{"compound": "tetragonal SnNi2Pu2", "space_group": "P4/mbm, tetragonal", "method": "r2SCAN", "calculated band gap [eV]": 0.00}
{"compound": "SiSSe", "space_group": "Cc", "system": "on the lattice of GeSSe", "method": "HSE06", "calculated band gap [eV]": 3.79}
{"compound": "Mn6N", "space_group": "P-31m", "method": "r2SCAN", "calculated band gap [eV]": 0.00}
{"compound": "SrAg2Se2", "space_group": "I4/mmm", "method": "PBEsol", "calculated band gap [eV]": 0.34}
{"compound": "CaMoO4", "space_group": "I41/a", "system": "at 16 GPa", "method": "LDA", "calculated band gap [eV]": 3.38, "measured": "CaMoO4 (tetragonal scheelite, I41/a) at ambient pressure: band gap = 4.5 eV (single crystal, optical absorption)"}
{"compound": "tetragonal MgNaSbO4", "space_group": "I-4, tetragonal", "system": "under an applied pressure of 20 GPa", "method": "M08-HX", "calculated band gap [eV]": 6.87}
{"compound": "V3CrCoB4", "space_group": "Cm", "method": "r2SCAN", "calculated band gap [eV]": 0.00}
{"compound": "cubic GaCuRhTi", "space_group": "F-43m, cubic", "system": "-1.2% biaxial strain parallel to (111)", "method": "PBEsol", "calculated band gap [eV]": 0.00}